Formula  Space group  System  Functional  Result  measured
γ''-NbNi3  I4/mmm  -2% uniaxial strain along [001]  DFT (r2SCAN)  lattice parameter a 3.631 Å; c 7.270 Å; crystal density 9.320 g/cm^3; ⟨dNN⟩ 2.568 Å; shortest Ni nearest-neighbour distance 2.568 Å; largest Ni–ligand distance in the first coordination shell 2.569 Å  unstrained NbNi3 (γ'' (body-centred tetragonal), I4/mmm): a = 3.624, c = 7.406 Å
Hg2Zn3Te5  Cm  Al(Hg) (site 1 of 2), site fraction 1/6  DFT (r2SCAN)  lattice parameter a 14.76 Å; lattice parameter b 4.420 Å; c 10.96 Å; mean distance between the dopant and its 4 nearest neighbours 2.663 Å; per-atom volume change ΔV/V0 -0.021 %  -
GaAl3N2P2  P3m1  -  DFT (r2SCAN)  lattice parameter a 3.501 Å; c 11.53 Å; crystal density 3.264 g/cm^3; ⟨dNN⟩ 2.062 Å; shortest Al nearest-neighbour distance 1.894 Å; largest Al–ligand distance in the first coordination shell 2.349 Å  -
Ti2IrCo2PtAl2  P-4m2  -  DFT (r2SCAN)  lattice parameter a 4.263 Å; c 6.035 Å  -
YRh2Sn  I4/mmm  -  DFT (r2SCAN)  lattice parameter a 4.495 Å; c 7.126 Å; crystal density 9.536 g/cm^3; ⟨dNN⟩ 2.868 Å; shortest Sn nearest-neighbour distance 2.868 Å; largest Sn–ligand distance in the first coordination shell 3.563 Å  -
CSe2  P42/mnm  -  HSE06+D3  lattice parameter a 5.724 Å; c 6.476 Å; crystal density 2.660 g/cm^3; ⟨dNN⟩ 1.686 Å; shortest C nearest-neighbour distance 1.686 Å; largest C–ligand distance in the first coordination shell 1.686 Å  -
hexagonal LaBr3  -  -  BLYP  lattice parameter a 8.504 Å; c 4.496 Å  a = 7.97, c = 4.51 Å (Y(OH)3 type)
CdZnTe2  C2  Sb(Te) (next to 2 Cd and 2 Zn), x_Sb = 16.7%  DFT (r2SCAN)  lattice parameter a 6.252 Å; lattice parameter b 19.39 Å; c 6.249 Å; mean distance between the dopant and its 4 nearest neighbours 2.695 Å; per-atom volume change ΔV/V0 -0.677 %  -
CsKBe2Br6  Cm  +0.75% biaxial strain in the (100) plane  DFT (r2SCAN)  lattice parameter a 14.08 Å; lattice parameter b 7.477 Å; c 6.214 Å; crystal density 3.398 g/cm^3; ⟨dNN⟩ 2.434 Å; shortest Br nearest-neighbour distance 2.150 Å  -
YSc6N7  Immm  As(N) (site 4 of 4), site fraction 1/14  DFT (r2SCAN)  lattice parameter a 3.273 Å; lattice parameter b 4.642 Å; c 23.02 Å; mean distance between the dopant and its 6 nearest neighbours 2.489 Å; per-atom volume change ΔV/V0 5.282 %  -
Sm2CN2O2  P-3m1  -  DFT-PBEsol  lattice parameter a 3.796 Å; c 8.143 Å; crystal density 6.092 g/cm^3; ⟨dNN⟩ 1.834 Å  a = 3.828, c = 8.267 Å (powder X-ray diffraction)
Si5C2Sn3  Cm  [010] axis strained uniaxially by +1%  DFT (r2SCAN)  lattice parameter a 13.69 Å; lattice parameter b 3.345 Å; c 10.00 Å; crystal density 4.588 g/cm^3; ⟨dNN⟩ 2.148 Å  -
Ag3AsS4  Pmn21  Bi(As), x_Bi = 25%  hybrid DFT (HSE06)  lattice parameter a 8.008 Å; lattice parameter b 7.047 Å; c 6.703 Å; mean distance between the dopant and its 4 nearest neighbours 2.462 Å; per-atom volume change ΔV/V0 2.523 %  -
MgLaSi2  I41/amd  -  DFT (r2SCAN)  lattice parameter a 4.332 Å; c 36.93 Å  -
BiAs3  R-3m  -  DFT-PBEsol  lattice parameter a 7.999 Å; c 10.97 Å  -
Y2RuAgC  P4/mmm  -  DFT (r2SCAN)  lattice parameter a 4.986 Å; c 3.876 Å; crystal density 6.871 g/cm^3; ⟨dNN⟩ 2.404 Å  -
Mg2Nb2O7  C2/m  -  hybrid DFT (HSE06)  lattice parameter a 6.557 Å; lattice parameter b 8.754 Å; c 5.269 Å; crystal density 3.890 g/cm^3; ⟨dNN⟩ 1.879 Å; lattice parameter β (conventional cell) 102.1 °  -
Cu5Zn4In  P4/mmm  [110] axis strained uniaxially by -1.6%  DFT (r2SCAN)  lattice parameter a 2.987 Å; c 14.79 Å; crystal density 8.734 g/cm^3; ⟨dNN⟩ 2.541 Å; shortest In nearest-neighbour distance 2.779 Å; largest In–ligand distance in the first coordination shell 3.201 Å  -
monoclinic Li2ZrO3  -  -  DFT-PBEsol  lattice parameter a 5.338 Å; lattice parameter b 9.017 Å; c 5.369 Å; β 111.74 °  a = 5.422, b = 9.022, c = 5.419 Å (neutron powder diffraction, on the paper's own axes)
BaIrIn4  Pmma  -  DFT (r2SCAN)  lattice parameter a 8.690 Å; lattice parameter b 4.434 Å; c 7.994 Å  a = 8.642, b = 4.396, c = 7.906 Å (273 K, diffraction, on the paper's own axes)
InGaAl2O6  R3m  Mg(Ga), site fraction 1/4  DFT (r2SCAN)  lattice parameter a 3.153 Å; c 36.21 Å; mean distance between the dopant and its 5 nearest neighbours 1.997 Å; per-atom volume change ΔV/V0 0.926 %  -
Sn3S3Se2Te  P3m1  +0.8% biaxial strain in the (0001) plane  r²SCAN+D3(BJ)  lattice parameter a 3.809 Å; c 18.46 Å; crystal density 5.281 g/cm^3; ⟨dNN⟩ 2.677 Å; shortest Te nearest-neighbour distance 2.897 Å; largest Te–ligand distance in the first coordination shell 2.897 Å  -
In3GaS4  Cm  -  r²SCAN+D3(BJ)  lattice parameter a 16.24 Å; lattice parameter b 3.791 Å; c 6.597 Å; crystal density 4.478 g/cm^3; ⟨dNN⟩ 2.445 Å; lattice parameter β (conventional cell) 97.92 °  -
Ta2PdS6  C2/m  biaxial ε∥ = -1.5%, (001) plane  r²SCAN+D3(BJ)  lattice parameter a 11.65 Å; lattice parameter b 3.228 Å; c 9.957 Å; crystal density 6.460 g/cm^3; ⟨dNN⟩ 2.396 Å; shortest Ta nearest-neighbour distance 2.468 Å  Ta2PdS6 (C2/m): a = 11.787, b = 3.272, c = 9.971 Å (diffraction, on the paper's own axes)
HgInAsSe  R3m  -  DFT (r2SCAN)  lattice parameter a 4.335 Å; c 21.39 Å  -
CaFeSn3  I4mm  -  DFT-PBEsol  lattice parameter a 4.718 Å; c 10.56 Å; crystal density 6.385 g/cm^3; ⟨dNN⟩ 2.640 Å; shortest interatomic distance 2.411 Å  -
La3ScZn4  P4/mmm  Ti substituting for Sc, 1 in 4  DFT (r2SCAN)  lattice parameter a 3.527 Å; c 15.26 Å; mean distance between the dopant and its 8 nearest neighbours 2.696 Å; per-atom volume change ΔV/V0 -1.740 %  -
CsTmZnTe3  Cmcm  -  PBE+D3  lattice parameter a 4.324 Å; lattice parameter b 16.725 Å; c 11.442 Å  a = 4.347, b = 16.712, c = 11.516 Å (153 K, diffraction, on the paper's own axes)
TaB2  P-3m1  Mg(Ta), site fraction 1/18  DFT (r2SCAN)  lattice parameter a 3.083 Å; c 3.321 Å; mean distance between the dopant and its 12 nearest neighbours 2.419 Å; per-atom volume change ΔV/V0 -0.063 %  -
LiLuC2O6  R-3  -  DFT (r2SCAN)  lattice parameter a 4.798 Å; c 15.62 Å; crystal density 4.831 g/cm^3; ⟨dNN⟩ 1.469 Å; shortest Li nearest-neighbour distance 2.176 Å; largest Li–ligand distance in the first coordination shell 2.176 Å  -
Ti2W3  R-3m  biaxial ε∥ = +2%, (0001) plane  DFT (r2SCAN)  lattice parameter a 4.574 Å; c 13.44 Å; crystal density 13.24 g/cm^3; ⟨dNN⟩ 2.665 Å; shortest W nearest-neighbour distance 2.597 Å; largest W–ligand distance in the first coordination shell 2.804 Å  -
Heusler-type Mn3Si  -  -  DFT-PBE  lattice parameter a 5.644 Å  a = 5.722 Å (DO3)